Calculated properties

compound & space group & system & measured & method & remark & result \\
\hline
cubic MgAu(110) on top of cubic Y2O3(110) & - & - & - & r2SCAN+rVV10 with HSE06 band edges & this method failed a lab check: a barrier's change between two metals on one substrate & electron barrier 1.82 eV; hole barrier 3.86 eV \\
O3-ScNaO2 & R-3m & - & - & r2SCAN+rVV10 & - & density 3.60 g/cm³; energy above competing phases -199 meV/atom; cohesive energy 5.92 eV/atom \\
LaBN2 & P-1 & holes & - & r2SCAN + spin-orbit coupling & - & Seebeck coefficient at 300 K (doping 1e+18 per cm³) 624 μV/K; Seebeck coefficient at 300 K (doping 1e+19 per cm³) 427 μV/K; Seebeck coefficient at 300 K (doping 1e+20 per cm³) 239 μV/K; Seebeck coefficient at 300 K (doping 1e+21 per cm³) 91 μV/K \\
ordered Hg0.5Cd0.5O & R-3m & Er replacing Hg (ErHg) & - & r2SCAN with HSE06 band edges & 4f levels left out & transition level above valence band (+1/0) 1.09 eV; transition level below conduction band (+1/0) 0.82 eV \\
ScAsO4·H2O & P-1 & - & - & r2SCAN meta-GGA & - & field gradient Vzz (Sc) 1.26 ×10²¹ V/m²; field gradient's asymmetry (Sc) 0.24; quadrupole coupling size (Sc) 6.70 MHz; highest NQR line (Sc) 1.43 MHz; field gradient Vzz (As) 2.92 ×10²¹ V/m²; field gradient's asymmetry (As) 0.62 \\
PdFeRbF6 & P312 & - & - & r2SCAN+U & - & energy above hull 37 meV/atom; density 3.77 g/cm³ \\
Y5Te4Se & I4/mmm & - & - & r2SCAN+rVV10 & - & permittivity at 633 nm (ε1) -1.6; permittivity at 633 nm (ε2) 6.3 \\
Zr4CaS8 & R-3m & - & - & r2SCAN meta-GGA & - & elastic constant (C11) 134 GPa; elastic constant (C12) 31.2 GPa; elastic constant (C13) 20.1 GPa; elastic constant (C33) 49.2 GPa; elastic constant (C44) 22.6 GPa; elastic constant (C14) -7.4 GPa \\
CdMg5Se6 & Cm & - & - & HSE06 hybrid DFT & - & highest zone-centre vibration of the computed cell 300.7 cm⁻¹; energy of mixing from CdSe and MgSe in the F-43m structure 0.563 meV/atom \\
Co3Sr2O8 & P-1 & - & - & r2SCAN+U & - & magnetisation 0.075 T \\
Sr4N2HI & R-3m & - & - & r2SCAN meta-GGA & - & mean Bader basin volume (Sr) 20.0 Å³; mean Bader basin volume (N) 23.2 Å³; mean Bader basin volume (H) 17.9 Å³; mean Bader basin volume (I) 42.7 Å³ \\
Sc2RuAu & P4/mmm & - & - & r2SCAN meta-GGA & - & wavelength (dip in reflectance) 560 nm; reflectance (dip in reflectance) 39 % \\
Tm/ZnTe(001) contact & - & - & - & r2SCAN meta-GGA & - & interface energy -1.71 J/m² \\
Cr2GdSi2 & I4/mmm & - & - & r2SCAN meta-GGA & - & electrons per atom (filled shells, Gd 5d) 2.3; band centre from the Fermi level (filled shells, Gd 5d) -2.46 eV; electrons per atom (filled shells, Gd 4f) 7.0; band centre from the Fermi level (filled shells, Gd 4f) -4.90 eV; electrons per atom (filled shells, Cr 3d) 5.0; band centre from the Fermi level (filled shells, Cr 3d) -1.96 eV \\
junction between SrZr0.75Ti0.25O3 and KTaO3, coherently strained to (001)-oriented BaTiO3 & - & - & - & a dielectric-dependent hybrid + spin-orbit coupling & this method failed a lab check: barrier for electrons & electron barrier from the first layer into the second -1.048 eV \\
HgAg2F4 & Imma & - & - & r2SCAN meta-GGA & - & hole mass (along a) 3.9 m_e; hole mass (along c) 4.2 m_e; hole mass (along b) 22 m_e \\
In3GeO6 & Cmc21 & - & - & r2SCAN + spin-orbit coupling & The undoped crystal's own electrons and holes change the coefficient by 10 μV/K or more up to 10²¹ per cm³ at 300 K, up to 10²¹ at 600 K and up to 10²¹ at 900 K, and the second set's often at heavier doping and lower temperature too. Those values, of which some even have their sign reversed, hang on the overlap, and on giving electrons and holes the same relaxation time. r2SCAN can close a real gap. HSE06 gives these bands no gap & undoped Seebeck coefficient (a, 300 K) 0 μV/K; undoped Seebeck coefficient (a, 600 K) 0 μV/K; undoped Seebeck coefficient (a, 900 K) 1 μV/K; undoped Seebeck coefficient (b, 300 K) 1 μV/K; undoped Seebeck coefficient (b, 600 K) 1 μV/K; undoped Seebeck coefficient (b, 900 K) 0 μV/K \\
TlBr4 & C2/m & - & - & HSE06 hybrid DFT & - & theoretical band gap 2.30 eV \\
Li2SiO3(100)/In(101) interface & - & - & - & r2SCAN+rVV10 & this method failed a lab check: a work of adhesion's change between two substrates & work of separation 0.35 J/m²; work of adhesion (at most twice the metal's surface energy) 0.35 J/m²; contact angle 109 degrees \\
CoNiCa2Si4O12 & C2 & 600 K & - & r2SCAN+U & - & median free path (heat carriers) 8.7 nm; median speed (heat carriers) 3.7 km/s; median lifetime (heat carriers) 2.4 ps \\
PuCe3La2N6 & C2/m & - & - & HSE06 hybrid DFT & - & theoretical band gap 0.00 eV \\
RbCuZrSe3 & Cmcm & on the r2SCAN+rVV10 structure & band gap 0.95 eV (diffuse reflectance) & LAK & - & theoretical band gap 0.57 eV \\
SrMg2InGe & I4mm & (101) surface, ending in Sr over Mg & - & r2SCAN meta-GGA & - & work function 2.11 eV \\
VFeTe2 & P21/c & - & - & r2SCAN+rVV10 & - & formation energy -0.36 eV per atom \\
δ1-lithium zinc phosphate & - & - & - & r2SCAN meta-GGA & - & hole mass (along a) 2.5 m_e; hole mass (along c) 5.4 m_e; hole mass (along b) 12 m_e \\
Pd3RhLa4 & Pmm2 & - & - & r2SCAN meta-GGA & - & states at the Fermi level 0.64 per eV per atom \\
RhFeF & P2/m & - & - & r2SCAN meta-GGA & - & nearest neighbours (Fe–F) 2.04 Å; nearest neighbours (Fe–Rh) 2.51 Å \\
Cd2Si2P3Sb & C2 & - & - & MACE-MPA-0 (machine-learned potential) & - & volume 23.8 Å³ per atom \\
cubic ZnS(100) with a tetragonal MnGa(001) overlayer & - & - & - & r2SCAN+rVV10 & this method failed a lab check: work of separation & work of separation 2.15 J/m² \\
PtFe8 & I4/mmm & - & - & r2SCAN+DMFT at 600 K with a fixed double counting & - & magnetic ions' share of the states at the poorer edge of the gap by DMFT, taken as 0 if there is no gap or a wide band sets it 0.00 %; mean lasting moment of the Fe atoms by DMFT 1.97 μB \\
As2O3 (arsenic trioxide) & P63mc & pressurized to 12 GPa & - & mBEEF & - & median energy of the optical transitions 5.559 eV \\
Ag2Ba2TeSe2 & C2/m & - & - & r2SCAN + spin-orbit coupling & - & valence spin splitting 0.00 meV; valence spin splitting coefficient α 0.00 eV Å; conduction spin splitting 0.00 meV; conduction spin splitting coefficient α 0.00 eV Å \\